Simulation summary

Be2 Se1 Te1 (P-4m2) (temperature: 300) was studied in r2SCAN+rVV10, where its κL along the highest-κ direction at 300 K (r2SCAN, BTE) equals 54.00 W/mK, its r2SCAN-BTE orientationally averaged lattice thermal conductivity at 300 K in the isotopically pure limit equals 73.61 W/mK, its fractional four-phonon contribution to the inverse lifetime of heat-carrying phonons at 300 K from Boltzmann transport theory at the r2SCAN level equals 6.4 %, its thermal-conductivity-weighted median phonon mean free path at 300 K from r2SCAN BTE calculations equals 126.4 nm, its κph,a (300 K, r2SCAN BTE) equals 54.00 W/mK and its b-axis lattice thermal conductivity at 300 K from the Boltzmann transport equation with r2SCAN equals 54.00 W/mK.
O1 Tl2 (R-3m) was studied in r2SCAN+rVV10, where its me* in the ab plane equals 0.15 m₀ and its electron m* (∥ c) equals 0.27 m₀.
A vacancy of Si next to interstitial H in 3C-SiC (F-43m) was studied in r2SCAN meta-GGA (remark: v_Si–H_i can rearrange into a lower defect; v_Si can rearrange into a lower defect), where its binding energy for (V_Si-Hᵢ) (q = 0) formed from V_Si (q = -1) + Hᵢ (q = +1) (isolated defects minus complex) equals 3.90 eV and its binding energy for (V_Si-Hᵢ) (q = -1) formed from V_Si (q = 0) + Hᵢ (q = -1) (isolated defects minus complex) equals 4.38 eV.
RbTlAg2Cl6 (R3) was studied in HSE06 hybrid DFT, where its theoretical energy band gap equals 1.83 eV.
Within r2SCAN+U+rVV10, Cl6 Co1 Cr1 (C2) is found to have an absolute value of the nuclear quadrupole coupling constant of chromium of 1.92 MHz and a highest nuclear quadrupole resonance frequency of chromium of 0.964 MHz.
Conduction electrons in Ba2 Ca1 S4 Sn1 (P2/m) was studied in HSE06 with spin–orbit coupling, where its maximum S²σ/τ at 300 K equals 10 ×10¹⁰ W/(m K² s), its maximum S²σ/τ at 600 K equals 30 ×10¹⁰ W/(m K² s) and its maximum S²σ/τ at 900 K equals 55 ×10¹⁰ W/(m K² s).
Within r2SCAN+rVV10, C₁₄H₁₂F₂N₄S₂ (P-1) is found to have a mean C Bader volume of 9.0 Å3, a mean H Bader volume of 6.2 Å3, a mean N Bader volume of 14.7 Å3, a mean S Bader volume of 25.0 Å3 and a mean F Bader volume of 15.1 Å3.
NaCm₃SiS₇ (P6₃) was studied in r2SCAN meta-GGA, where its V/N equals 21.4 Å³/atom.
Conduction electrons in Be1 Cs1 F3 (Pnma) was studied in HSE06 with spin–orbit coupling, where its 300 K Seebeck coefficient when doped to 1e+18 carriers per cubic centimeter equals -409 μV/K, its 300 K Seebeck coefficient when doped to 1e+19 carriers per cubic centimeter equals -218 μV/K and its 300 K Seebeck coefficient when doped to 1e+20 carriers per cubic centimeter equals -72 μV/K.
Within r2SCAN+rVV10, KBa4Sb3O (I4/mcm) is found to have a B/G ratio of 1.52, a vl of 3.32 km s⁻¹, a shear wave velocity of 1.96 km s⁻¹, a Debye sound velocity vD of 2.18 km s⁻¹, a θD of 196 K and a minimum lattice thermal conductivity κ_min of 0.37 W/mK.
Au2Bi3 (P63/mmc) was studied in HSE06 hybrid DFT, where its average DOS within approximately ±0.2 eV of the Fermi level equals 0.404 states/eV per atom, its arithmetic mean of the Voigt and Reuss shear moduli equals 5.28 GPa, its E_Hill equals 15.48 GPa, its elastic stiffness coefficient c11 equals 84.22 GPa, its elastic stiffness coefficient c12 equals 78.24 GPa and its elastic stiffness coefficient c13 equals 62.76 GPa.
Ti3Ta3Ir2 (R32) was studied in r2SCAN meta-GGA, where its N(EF) including spin-orbit coupling equals 0.62 per eV per atom and its cohesive energy with SOC equals 6.77 eV atom⁻¹.
Al4 C4 Hf1 (P-3m1) was studied in r2SCAN meta-GGA, where its Tc assuming an effective Coulomb repulsion μ* of 0.10 equals 0.00 K and its Tc assuming an effective Coulomb repulsion μ* of 0.16 equals 0.00 K.
Within r2SCAN+D3(BJ)-ATM, a Hg dopant on a Cd site (HgCd) in wurtzite CdTe (1 in 18) is found to have a theoretical widest band gap in the vicinity of the Fermi level of 1.138 eV and a theoretical gap between the highest occupied and lowest unoccupied levels of 1.138 eV. In the lab, CdTe (P63mc) shows a band gap of 1.47 eV (film, UV-Vis absorption).
C2 Ta2 Zr1 (Immm) was studied in r2SCAN meta-GGA, where its total magnetic moment per atom equals 0.00 μ_B/atom.
Within PET-MAD-S 1.6+D3(BJ) (machine-learned potential), Al1 Cl6 In1 (C2) (+0.5% uniaxial strain along [100]) is found to have an E_strained − E_unstrained of 0.094 meV atom⁻¹ and a uniaxial stress (tension positive) of 0.250 GPa.
Within rVV10, Re1 S3 Te1 V1 (P3m1) (remark: without LO-TO splitting) is found to have a highest optical phonon frequency at Γ of 375 cm⁻¹.
Sc3In3GaN7 (R3m) (-0.5% biaxial strain in the (0001) plane) was studied in DFT (PBEsol), where its lowest q = 0 optical phonon frequency ν_opt (minus sign if imaginary) equals 66.15 cm⁻¹.
H5 Os1 Pu1 (Cmcm) was studied in HSE06 hybrid DFT, where its theoretical smallest valence-to-conduction band separation at the same k-point equals 2.31 eV.
A neutral Li vacancy (VLi) in Hg1 Li2 Se4 Si1 (I-42m) (32-atom cell, from the pure elements) was studied in DFT-LDA (remark: doubtful: it includes the strain energy of another functional's geometry), where its formation energy E_f equals 3.24 eV.
Within r2SCAN meta-GGA, La1 Pd2 Sr2 (P4/mbm) is found to have a real dielectric function ε1(633 nm) of -2.0 and an imaginary part of the dielectric function at 633 nm of 16.
Within r2SCAN+U, Fe1 O6 Sr2 Ta1 (P2₁/c) is found to have an electric field gradient Vzz at Ta of 1.70 ×10²¹ V/m², an electric field gradient asymmetry η at the tantalum nucleus of 0.59, an absolute value of the nuclear quadrupole coupling constant of tantalum of 131 MHz and a highest nuclear quadrupole resonance frequency of tantalum of 27.0 MHz.
Cs1 Er1 S2 (R-3m) was studied in r2SCAN+rVV10, where its K0 equals 50 GPa.
Within r2SCAN meta-GGA, Pd1 Ru3 Y4 (P4/mmm) is found to have an interband part of Im ε(ω) at a photon energy of 0.5 eV of 59, an interband part of Im ε(ω) at a photon energy of 0.75 eV of 28, an interband part of Im ε(ω) at a photon energy of 1 eV of 26, an interband part of Im ε(ω) at a photon energy of 1.25 eV of 19, an interband part of Im ε(ω) at a photon energy of 1.5 eV of 17 and an interband part of Im ε(ω) at a photon energy of 2 eV of 13.
Within r2SCAN meta-GGA, SrSnSe2 (R-3m) is found to have a heat of formation of -1.34 eV atom⁻¹.
Conduction electrons in Ba1 Ge4 N7 Y1 (P6₃mc) was studied in r2SCAN with spin–orbit coupling, where its maximum S²σ/τ at 300 K equals 2.1 ×10¹⁰ W/(m K² s), its maximum S²σ/τ at 600 K equals 5.7 ×10¹⁰ W/(m K² s) and its maximum S²σ/τ at 900 K equals 10 ×10¹⁰ W/(m K² s).
Within r2SCAN meta-GGA, Al1 Sn3 Ti2 (Amm2) is found to have a mean Bader effective charge QB of Ti of 1.11 e, a mean Bader effective charge QB of Al of 0.49 e and a mean Bader effective charge QB of Sn of -0.91 e.
Within r2SCAN meta-GGA, a (101)-oriented Ca1 Sc4 Zn5 surface (P4/mmm) (9.9 Å film) is found to have an average DOS within approximately ±0.2 eV of the Fermi level of 0.916 states/eV per atom.
Within r2SCAN with spin–orbit coupling, electrons in HgCdSe2 (P3m1) (remark: The undoped crystal's own electrons and holes change the coefficient by 10 μV/K or more up to 10¹⁸ per cm³ at 600 K and up to 10¹⁹ at 900 K, and the second set's often at heavier doping and lower temperature too. Those values hang on the gap, and on giving electrons and holes the same relaxation time. r2SCAN usually makes a gap too narrow. HSE06 gives these bands a gap of 0.47 eV) is found to have a 600 K Seebeck coefficient when doped to 1e+18 carriers per cubic centimeter of -104 μV/K and a 600 K Seebeck coefficient when doped to 1e+19 carriers per cubic centimeter of -78 μV/K.
Li1 N4 Ti3 (Cmmm) was studied in r2SCAN meta-GGA, where its interband part of Im ε(ω) at a photon energy of 0.5 eV equals 3.4, its interband part of Im ε(ω) at a photon energy of 0.75 eV equals 0.86, its interband part of Im ε(ω) at a photon energy of 1 eV equals 0.61, its interband part of Im ε(ω) at a photon energy of 1.25 eV equals 0.61, its interband part of Im ε(ω) at a photon energy of 1.5 eV equals 0.99 and its interband part of Im ε(ω) at a photon energy of 2 eV equals 6.4.
Within HSE06 hybrid DFT, Mo1 V1 (Pm-3m) is found to have an average DOS within approximately ±0.2 eV of the Fermi level of 0.550 states/eV per atom and an average Fermi velocity of 7.980 10⁵ m/s.
Within r2SCAN meta-GGA, Al2 Co1 Mn1 (R-3m) is found to have a K0 of 108 GPa.